- cubic Rb2O (Fd-3m): r2SCAN+rVV10 volumetric mass density 3.24 g cm⁻³, cohesive energy 2.54 eV atom⁻¹; vs observed: Rb2O (Fm-3m): cohesive energy 743 kJ/mol, or 2.57 eV per atom (atomization energy of the solid); Rb2O (cubic, Fm-3m): density 4 g/cm³ (298 K)
- hexagonal ZrFe6Ge6 (P6/mmm), -1.2% biaxial strain parallel to (11-20): LDA (VWN) DOS near E_F (about ±0.4 eV) 1.085 states/eV per atom, spin polarization near the Fermi level -37.22 %, largest atomic spin magnetic moment 1.429 μB; vs observed: unstrained ZrFe6Ge6 (P6/mmm): ordered moment 1.96 μB (for Fe, 2 K, powder neutron diffraction)
- tetragonal NaSn2I5 (I4/mcm): HSE06 hybrid DFT calculated direct gap E_g^dir 1.92 eV
- cubic Ca3In2Si3O12 (Ia-3d): r2SCAN meta-GGA enthalpy of formation -2.9 eV atom⁻¹
- rocksalt MgS, +1.5% uniaxial deformation along [110]: SevenNet-0 (machine-learned potential) cell volume per atom 18 Å^3/atom; vs observed: unstrained MgS (Fm-3m): volume 17.61 Å³/atom (diffraction)
- Cs2ICl (P4/mmm): HSE06 hybrid DFT calculated bandgap 5.1 eV
- elpasolite Cs2NaYBr6 (Fm-3m): r2SCAN+rVV10 cell volume per atom 35 Å^3/atom; vs observed: volume 36.12 Å³/atom (diffraction)
- Ba2LuTaO6 (Fm-3m): a calculation of effective masses (r2SCAN on HSE06's structure, without spin-orbit coupling) m_h* along the lightest direction 1.82 m0, m_h* along the heaviest direction 1.82 m0, energy separation to the next band at the valence band maximum 0.01 eV, minimum energy separation to the next conduction band for states near the CBM 0.00 eV, smallest energy separation to the next band among states near the valence band maximum 0.00 eV
- hexagonal TaP (P6_3/mmc): r2SCAN meta-GGA volumetric mass density 11.06 g cm⁻³, Ta-site bond length averaged over the 6 nearest neighbours 2.528 Å; vs observed: TaP (NbAs type, I41md): density 10.9 g/cm³
- cubic InB3N4 (P-43m): HSE06@PBE calculated bandgap 4.7 eV
- monoclinic ZrTi2SnS8 (Pm), atomically thin sheet, 1 ML: PBE+D3(BJ) cleavage energy E_cl 0.4 J/m²
- zinc-blende BP (F-43m), -2% uniaxial strain along [111]: HSE06 hybrid DFT calculated min. direct gap 4.147 eV; vs observed: BP (F-43m): smallest direct gap 4.25 eV (film, photo- and electroreflectance)